Formula & Space group & Case & Functional & Remark & Result & measured \\
\hline
BiLu$_{0.5}$Sc$_{0.5}$O$_{3}$/PbTiO$_{3}$ interface grown on PrScO$_{3}$(001) & - & - & a dielectric-dependent hybrid+SOC & this method failed a lab check: barrier for electrons & conduction-band offset (PbTiO3 minus BiLu0.5Sc0.5O3) -0.963 eV & - \\
Fe4 Ni1 Ta1 & F$\bar{4}$3m & - & r2SCAN meta-GGA & - & total DOS at the Fermi energy calculated with SOC 0.48 per eV per atom; cohesive energy E$_{c}$ including the spin-orbit interaction 5.06 eV/atom & - \\
CsRbB2Br8 & P-3 & - & r2SCAN+rVV10 & - & energy above the hull (EAH) 14 meV/atom; energy of cohesion 3.26 eV/atom; density 3.75 g cm⁻³ & - \\
Mg3In2S6 & R3 & - & r2SCAN+rVV10 and r2SCAN & - & elastic modulus c$_{15}$ -0.1 GPa & - \\
Hf2 Pt4 Sb4 Ti1 & I$\bar{4}$2m & - & r2SCAN meta-GGA & - & bulk elastic modulus 129 GPa & - \\
Ag1 Cr1 F4 & P2$_{1}$/c & (001) surface, terminated by F over F and AgCr & r2SCAN+U & - & displacement of surface fluorine atoms away from the middle of the slab -0.08 Å & - \\
Al2 Co1 Cu3 Hf2 & P3m1 & - & GGA-PBEsol & - & average DOS within approximately ±0.2 eV of the Fermi level 0.530 states/eV per atom; Voigt–Reuss–Hill shear modulus 75.60 GPa; Young's modulus (Voigt–Reuss–Hill average) 194.6 GPa; elastic tensor component C$_{11}$ 262.2 GPa; elastic tensor component C$_{12}$ 105.4 GPa; elastic tensor component C$_{13}$ 93.36 GPa & - \\
DyNiBi & F-43m & electrons & HSE06 hybrid DFT & - & Seebeck coefficient at 600 K and a carrier concentration of 1e+18 cm⁻³ 25 uV/K; Seebeck coefficient at 600 K and a carrier concentration of 1e+19 cm⁻³ -274 uV/K; Seebeck coefficient at 600 K and a carrier concentration of 1e+20 cm⁻³ -253 uV/K; Seebeck coefficient at 600 K and a carrier concentration of 1e+21 cm⁻³ -85 uV/K & - \\
As1 Hf1 Te1 & Immm & - & r2SCAN meta-GGA & - & V$_{zz}$(Hf) -9.77 ×10²¹ V/m²; asymmetry parameter of the electric field gradient at Hf 0.04; magnitude of the Hf quadrupole coupling constant 796 MHz; highest Hf NQR frequency 171 MHz; V$_{zz}$(As) 24.1 ×10²¹ V/m²; asymmetry parameter of the electric field gradient at As 0.20 & - \\
Mg1 Ni5 Sc4 & P4/mmm & - & r2SCAN meta-GGA & - & shear modulus 49.0 GPa; Young's modulus 128 GPa; negative ratio of transverse to axial strain 0.31; density 5.42 g cm⁻³; bulk modulus 110 GPa; A$_{U}$ 0.08 & - \\
nickel phosphorus trisulfide (NiPS$_{3}$) & C2/m & - & HSE06+D3 & D3 may have made this false & a-axis lattice constant 5.770 Å; cell parameter along the b axis 9.994 Å; cell length c 6.476 Å; unit cell parameter beta 107.26 ° & a = 5.808, b = 10.095, c = 6.63 Å (powder X-ray diffraction, on the paper's own axes) \\
Al2 Gd6 Ge1 S14 & P3 & - & r2SCAN meta-GGA & - & E$_{form}$ -1.88 eV/atom & - \\